Within r²SCAN+rVV10, C18H12Br2O2 (P21) is found to have an E_above_hull of 230 meV/atom, a cohesive energy per atom of 5.23 eV atom⁻¹ and a D_calc of 1.95 g/cm^3. Within r2SCAN, Na3 Sc2 Se6 Tm1 (C2/m) is found to have a distance between the nearest scandium and selenium atoms of 2.73 Å, a distance between the nearest thulium and selenium atoms of 2.81 Å and a distance between the nearest sodium and selenium atoms of 2.94 Å. Cr1 Se4 V1 (P2/m) was studied in HSE06, where its calculated E_gap equals 0.0 eV. Within HSE06 with spin–orbit coupling, In0.25Ga0.75Sb/In0.25Al0.75Sb on In0.125Al0.875Sb(001) is found to have an electron barrier from In₀.₂₅Ga₀.₇₅Sb into In₀.₂₅Al₀.₇₅Sb of 0.767 eV, a hole barrier from In₀.₂₅Ga₀.₇₅Sb into In₀.₂₅Al₀.₇₅Sb of 0.318 eV, a calculated bandgap of In₀.₂₅Ga₀.₇₅Sb of 0.323 eV and a calculated bandgap of In₀.₂₅Al₀.₇₅Sb of 1.41 eV. Within r2SCAN, Hf1 Mg2 Sc3 (P4/mmm) is found to have a DOS at the Fermi level (SOC included) of 0.79 per eV per atom and an E_coh with spin-orbit coupling of 3.60 eV atom⁻¹. Within r²SCAN+U, Na6 Ni1 O4 (Cmc2₁) (remark: not an altermagnet, but too close in energy to one to be ranked) is found to have a spin polarisation of the current along its most favourable direction of 0.00 %, a maximum altermagnetic splitting ΔE_max of 0.00 eV and an avg. altermagnetic splitting ΔE_avg of 0.000 eV. Cu3 Ni1 (P2/m) was studied in r2SCAN, where its distance between nearest copper atoms equals 2.42 Å and its distance between the nearest nickel and copper atoms equals 2.44 Å. Within r²SCAN+rVV10, Zn₀.₄₆In₀.₂₆Sn₀.₁₅Ga₀.₁₃O₁.₃₄₅ glass (remark: a learned potential made the glass) is found to have a vibrational specific heat (harmonic, T = 100 K) of 0.193 J g⁻¹ K⁻¹, a vibrational specific heat (harmonic, T = 150 K) of 0.279 J g⁻¹ K⁻¹, a vibrational specific heat (harmonic, T = 200 K) of 0.344 J g⁻¹ K⁻¹, a vibrational specific heat (harmonic, T = 250 K) of 0.391 J g⁻¹ K⁻¹, a vibrational specific heat (harmonic, T = 300 K) of 0.425 J g⁻¹ K⁻¹ and a vibrational specific heat (harmonic, T = 400 K) of 0.467 J g⁻¹ K⁻¹. Within HSE06, O1 Zr3 (R-3c) is found to have a lowest q = 0 optical phonon frequency ν_opt (minus sign if imaginary) of 121.6 cm⁻¹. Within AM05, α-As₂Te₃ (C2/m) is found to have an elastic modulus C33 of 39.7 GPa, an elastic modulus C44 of 38.1 GPa and an elastic modulus C66 of 9.7 GPa. SC16 GaAs was studied in PET-OMat-S (machine-learned potential), where its atomic volume equals 22 Å^3/atom. Experimentally, GaAs (F-43m) has a volume of 22.59 Å³/atom (diffraction). zinc-blende BeSe (F-43m) was studied in GFN1-xTB (tight binding), where its atomic volume equals 17 Å^3/atom. Within r²SCAN+rVV10, C10H8Cl2N2O3S2Sb2 (P-1) is found to have an E_above_hull of 331 meV/atom, a cohesive energy per atom of 4.65 eV atom⁻¹, a D_calc of 2.40 g/cm^3 and a SOC-corrected formation energy of -0.223 eV atom⁻¹. Within r2SCAN, Mg1 Ru2 Sn2 (P4/mbm) is found to have a Drude plasma frequency of 3.79 eV, a Fermi velocity vF (rms) of 5.24 ×10⁵ m/s, a product of electrical resistivity ρ and carrier mean free path λ of 18.5 ×10⁻¹⁶ Ω m², a lowest free-carrier plasma energy of 3.51 eV, a Drude plasma energy (maximum over directions) of 4.31 eV and a product of resistivity and electron mean free path along the most favourable axis of 14.1 ×10⁻¹⁶ Ω m². Within r2SCAN, As1 Cd2 I1 (I-42d) is found to have a calculated E_gap of 1.1 eV. Within r²SCAN+U, Ba1 Cu1 O7 V2 (Pnma) is found to have a magnetic moment of 0.1 μ_B/atom. Ba2 Nb2 O7 (C2/m) (uniaxial strain ε = +1.5% along [010]) was studied in G0W0+BSE, where its binding energy of the first direct exciton equals 1.655 eV, its first bright exciton energy EX equals 4.330 eV and its refractive index at 589 nm including excitonic effects equals 1.898. Within r2SCAN, Pd1 Sb3 Zr2 (P-4m2) (biaxially strained by +1.5% in the (001) plane) is found to have a lowest q = 0 optical phonon frequency ν_opt (minus sign if imaginary) of 56.70 cm⁻¹. Cd1 Fr1 Nd1 Po2 Te1 (Cmcm) was studied in r²SCAN+rVV10, where its heat of formation equals -1.2 eV atom⁻¹. Ga5 Pt11 (P2/m) was studied in r2SCAN, where its Drude plasma frequency equals 1.94 eV, its Fermi velocity vF (rms) equals 2.31 ×10⁵ m/s, its product of electrical resistivity ρ and carrier mean free path λ equals 33.3 ×10⁻¹⁶ Ω m², its lowest free-carrier plasma energy equals 1.69 eV, its Drude plasma energy (maximum over directions) equals 2.16 eV and its product of resistivity and electron mean free path along the most favourable axis equals 28.2 ×10⁻¹⁶ Ω m². Within r²SCAN+rVV10 with HSE06 band edges, La on Sr's site in Rb2SrThS4 (P2/m) (remark: further charges may be stable) is found to have a luminescence band width at 300 K for capture of a hole by the defect with charge 0 of 0.35 eV. Within r2SCAN, YbRu4B4 (I41/acd) is found to have an occupation n_5d per Yb atom of 1.9, a mean energy of the filled ytterbium 5d states measured from the Fermi level of -3.94 eV, an occupation n_4f per Yb atom of 13.4, a mean energy of the filled ytterbium 4f states measured from the Fermi level of -1.09 eV, an occupation n_4d per Ru atom of 7.2 and a mean energy of the filled ruthenium 4d states measured from the Fermi level of -2.89 eV. Within r2SCAN, AgIrS2 (P63/mmc) is found to have a CBM effective mass of 0.35 m_e. Ba4 O1 P3 Rb1 (I4/mcm) was studied in r²SCAN+rVV10, where its mh* (ab plane) equals 0.60 m_e and its effective hole mass along the crystallographic c axis equals 1.9 m_e. Br8 In2 Na1 Tl1 (R32) was studied in r²SCAN+rVV10, where its atomic volume equals 34 Å^3/atom. Ba1 Ga1 Pd1 Zn2 (P4/mmm) was studied in r2SCAN, where its atomic volume equals 23 Å^3/atom. Beryllium-site aluminum in ordered BeTe₀.₇₅Se₀.₂₅ (P-4m2) (Wyckoff position 2g (0, 0.5, 0.61), chemical potential limit giving the lowest defect formation energy) was studied in r²SCAN with HSE06 band edges (remark: further charges may be stable), where its formation energy (EF = Eg/2) equals 0.54 eV. P-type carriers in ordered Mg₀.₅Zn₀.₅GeO₃ (C2/c) was studied in r²SCAN with spin–orbit coupling, where its Seebeck coefficient at 900 K and a carrier concentration of 1e+18 cm⁻³ equals 867 uV/K, its Seebeck coefficient at 900 K and a carrier concentration of 1e+19 cm⁻³ equals 669 uV/K, its Seebeck coefficient at 900 K and a carrier concentration of 1e+20 cm⁻³ equals 471 uV/K and its Seebeck coefficient at 900 K and a carrier concentration of 1e+21 cm⁻³ equals 272 uV/K. Within LDA, C2 Pb1 Ti1 (P3m1) (remark: doubtful: it includes the strain energy of another functional's geometry) is found to have a heat of formation of 0.7 eV atom⁻¹. Within r2SCAN, a (110)-oriented surface of Fe4 Sc1 Ti1 (F-43m) (outermost layer a half-occupied layer of Fe, subsurface ScTiFe₂) is found to have a workfunction of 3.8 eV. Within r2SCAN, Au2 Y3 Zn4 (C2/m) is found to have a reflectivity (450 nm) of 39 %, a reflectivity (550 nm) of 61 %, a reflectivity (633 nm) of 65 % and a reflectivity (650 nm) of 65 %. Within r2SCAN, Ba1 Hg1 S4 Sn1 (Ama2) is found to have a refractive index for light polarized along the a axis of 2.168, a nb of 2.279 and an index of refraction for c-polarized light of 2.490.